| compound | space group | case | theory | K0 [GPa] | experiment |
|---|---|---|---|---|---|
| La4ScTe5 | R-3m | - | r2SCAN+rVV10 | 62 | - |
| KCaHgSb | P-43m | - | PBEsol | 27 | - |
| CoHf2N2 | I4/mmm | - | r2SCAN | 257 | - |
| GaPO4 | I-4 | - | r2SCAN | 26 | - |
| MgPt2Ga | P4/mmm | - | r2SCAN | 171 | - |
| NbW4V5 | P4/mmm | on the lattice of NbW4Mo5 | r2SCAN | 165 | - |
| half-Heusler titanium nickel tin | - | - | PET-MAD, Reuss's bound at 300 K, on a structure that the potential relaxed and DFT didn't | 116 | bulk modulus 124.9 GPa |
| ScRuPtAl | Pmmm | - | r2SCAN | 184 | - |
| ZrV2Al4 | I4/mmm | - | r2SCAN | 122 | - |
| Fe4CoGa2 | R-3m | - | r2SCAN | 147 | - |
| VW3Mo4 | Pmmm | - | r2SCAN | 281 | - |
| Ca3CePt4 | Pm | - | r2SCAN | 75 | - |